rutile titanium(IV) oxide (P4₂/mnm), +1% uniaxial strain along [100] by PBEsol -> relative permittivity εr (electronic contribution, averaged over directions) 7.949, static refractive index n(0) averaged over directions 2.819; vs measured: unstrained TiO2 (rutile, P42/mnm): electronic permittivity 7.37 (weighted mean over directions), refractive index 2.7 (visible)
Li2MnF6 (P42/mnm), -1.6% biaxial strain in the (001) plane by PBEsol -> max. atomic spin moment ms 2.697 μ_B, strain-induced change in total energy 2.871 meV atom⁻¹, avg. in-plane stress (+ = tension) -2.110 GPa
B₂PSb (R3m), +3% biaxial strain in the (0001) plane by LAK -> frequency of the lowest Γ-point optical mode (negative values denote imaginary frequencies) 163.8 cm⁻¹
Cs3Cu3Sb2 (R-3m) by HSEsol -> formation energy per atom -0.30 eV atom⁻¹
NiBeSi (Pnma), no spin by PBE -> mean atomic volume 10.4 Å^3/atom
GeSi₅N₈ (Pm), -3% biaxial strain in the (010) plane by r2SCAN -> reciprocal of the direction-averaged inverse hole effective mass 0.987 mₑ, strain-induced change in total energy 35.54 meV atom⁻¹, avg. in-plane stress (+ = tension) -17.70 GPa
delta′-niobium(III) nitride, +2% biaxial strain in the (0001) plane by PBEsol -> resistivity–mean free path product in the basal plane 21.51 10⁻¹⁶ Ω m², c-axis resistivity scaling figure of merit (ρ0λ) 14.39 10⁻¹⁶ Ω m², strain-induced change in total energy 18.49 meV atom⁻¹, avg. in-plane stress (+ = tension) 13.68 GPa
Heusler LaCu₂In by r2SCAN -> mean atomic volume 20.1 Å^3/atom; vs measured: volume 20.04 Å³/atom (diffraction)
BaUTiO₆ (P2₁/c) by r2SCAN+U -> net spin moment 0.00 Bohr magnetons per atom
YScGe (I4/mmm) by r2SCAN -> shear modulus μ 54 GPa, Young modulus 132 GPa
rock-salt scandium monophosphide by PBE -> bulk modulus 99 GPa
Hf₂TiZrO₈ (Amm2) by vdW-DF-cx -> calculated bandgap 2.74 eV
C54 titanium disilicide (Fddd), at 6 GPa by PBEsol -> resistivity ρ at 300 K 9.5 uOhm cm; vs measured: TiSi2 (C54, Fddd) at ambient pressure: resistivity 18 μΩ cm
cubic antiperovskite Ni₃ZnN by PBE -> calculated bandgap 0.00 eV; vs measured: band gap 0 eV (perovskite, a metal, no gap)
KSnSb (P63mc) by HSE06 -> net spin moment 0.00 Bohr magnetons per atom
Pd₆As₂Se₁₁ (P1) by r2SCAN -> volumetric mass density 5.60 g/cm³, atomisation energy per atom 3.35 eV atom⁻¹
niobium dioxide bromide (Ama2) by HSE06 -> calculated bandgap 2.69 eV
scheelite-type caesium pertechnetate (I4₁/a) by r2SCAN -> calculated bandgap 4.02 eV
CsCl-type ScRu by r2SCAN -> root mean square Fermi velocity 7.01 10⁵ m/s
Na₃VNF₅ (P1) by r2SCAN+U -> calculated bandgap 1.92 eV
LaRh₂Si₂ (I4/mmm) by PET-OMAD-S (machine-learned potential) -> G_VRH 75.07 GPa, Hill-averaged Young's modulus 189.2 GPa, elastic stiffness constant C11 224.2 GPa, elastic stiffness constant C12 113.0 GPa, elastic stiffness constant C13 90.18 GPa, elastic stiffness constant C33 167.4 GPa
Pd₂In₃ (P-3m1) by r2SCAN -> hyperbolic bandwidth 0.00 eV, chroma in the L*a*b* color space 4, lightness in CIE L*a*b* colour space 81, color coordinate a* 0.00, CIE b* 4, smallest principal plasma frequency ħω_p 4.90 eV
Y₂O₂IBr (R3m), temperature: 300 by r2SCAN+rVV10 -> highest directional κL at room temperature (r2SCAN+vdW) 12.7 W/m·K, isotopically pure average lattice thermal conductivity at room temperature (r2SCAN, BTE) 8.88 W/m·K, four-phonon scattering rate of heat-carrying phonons normalized to their total rate at room temperature (Boltzmann equation, r2SCAN functional) 4 %, r2SCAN BTE mean free path Λ50 at 50% thermal conductivity accumulation at room temperature 67.8 nm
TiW3 (Immm) by r2SCAN -> volumetric mass density 15.71 g/cm³, energy above the lowest-energy combination of other phases 23 meV atom⁻¹, atomisation energy per atom 7.20 eV atom⁻¹, Fermi-level density of states 0.74 per eV per atom
CdGaSbSe (R3m), temperature: 300, grain: 50 by Boltzmann equation in r2SCAN+rVV10 -> average lattice thermal conductivity at room temperature from the Boltzmann transport equation with r2SCAN 8.57 W/m·K, κL (r2SCAN+vdW, 300 K, grain size 50 nm) 3.4 W/m·K
zabuyelite (dilithium carbonate), (001)-oriented surface, 11.2 Å film by PBE0@PBE -> calculated minimum vertical band gap 7.723 eV; vs measured: bulk Li2CO3 (C2/c): optical gap 7.5 eV (roughly, between 7.1 and 7.6 eV by the onset's assumed shape, at 295 K, by reflection electron energy loss spectroscopy)
α-BaZn₂As₂ by HSEsol -> calculated direct band gap 0.68 eV, volumetric mass density 6.16 g/cm³, energy above the lowest-energy combination of other phases -116 meV atom⁻¹
TaFe3 (P3m1) by r2SCAN -> largest site-resolved magnetic moment 3.15 μ_B, saturation magnetisation μ_0M_s 1.49 T, absolute spin polarisation at the Fermi level 17 %, energy gain of the FM state over the most stable alternative spin configuration 7 meV per magnetic atom
Ag₂HgSe₂ (P-3m1) by r2SCAN+rVV10 -> volumetric mass density 8.64 g/cm³, energy above the lowest-energy combination of other phases 85 meV atom⁻¹, atomisation energy per atom 2.59 eV atom⁻¹, Fermi-level density of states 0.15 per eV per atom
MgH2 (I41/amd), (100) surface by r2SCAN -> surface energy σ 0.53 J m-2
AlBP2 (P-4m2) by PBEsol -> volumetric mass density 2.636 g/cm³, mean distance to the closest neighbouring atom 2.111 angstrom, lattice parameter a 3.470 angstrom, c 5.217 angstrom, average distance from the P site to its 4 nearest neighbors 2.178 angstrom
cubic monocalcium silicate perovskite (Pm-3m) by HSE06 -> mean atomic volume 9.1 Å^3/atom; vs measured: CaSiO3 (P-1): volume 13.26 Å³/atom (diffraction)